DFT results

Within PBEsol, Cs₂RbK₃At₆ (Cm, #8) is found to have a volume of 51.4 Å³/atom.
In₄P₃As (P3m1, #156) (+2.4% uniaxial strain parallel to [0001]) was studied in GFN1-xTB (tight binding), where its volume equals 27.2 Å³/atom.
Within r2SCAN, CaRh (Cmcm, #63) is found to have a volume of 20.5 Å³/atom.
Within r²SCAN+rVV10, LuZnHfN₃ (R3m, #160) is found to have a volume of 12.4 Å³/atom.
Within rev-vdW-DF2, Pb₂CuO₂Cl₂ (I4/mmm, #139) is found to have a volume of 18.2 Å³/atom.
Within MACE-MPA-0 (machine-learned potential), YZr2Co3 (P4/mmm) is found to have a volume of 17.2 Å³/atom.
Within r²SCAN+rVV10, Ti₁₂Sn₃Pb (Imm2, #44) is found to have a volume of 17.8 Å³/atom.
LaRh₃Ga₂ (P6/mmm, #191) was studied in HISS+SOC, where its volume equals 17.3 Å³/atom.
Ta2RuCo3 (R-3m) was studied in r2SCAN, where its volume equals 13.1 Å³/atom.
MgCd₂Hg₂Se₅ (I-4m2, #119) was studied in MACE-MPA-0 (machine-learned potential), where its volume equals 30.0 Å³/atom.
Within r2SCAN, Ga₆AlInAs₇Sb (Cm, #8) is found to have a volume of 24.1 Å³/atom.
Within r2SCAN, Na₆Fe₂O₅ (Cm, #8) is found to have a volume of 14.7 Å³/atom.
Within SOGGA, CuCdAlS₃ (Cm, #8) is found to have a volume of 19.9 Å³/atom.
W₃SiN₆ (P3, #143) was studied in r2SCAN, where its volume equals 10.8 Å³/atom.
HfO₂ (P4₂/nmc, #137) was studied in PBEsol, where its volume equals 10.9 Å³/atom. Experiment gives HfO2 (P21/c) a volume of 11.53 Å³/atom (diffraction).
Within HSE06, Sb₂O₃ (P6₃mc, #186) (pressure: 12 GPa) is found to have a volume of 12.5 Å³/atom. As measured, Sb2O3 (Fd-3m) at ambient pressure has a volume of 17.10 Å³/atom (diffraction).